Simulation summary

cubic aluminum arsenide, biaxially strained by +0.8% in the (111) plane | PET-MAD-S 1.6 (machine-learned potential) | average volume per atom 23.2 A^3/atom; vs lab value: unstrained AlAs (F-43m): volume 22.67 Å³/atom (diffraction)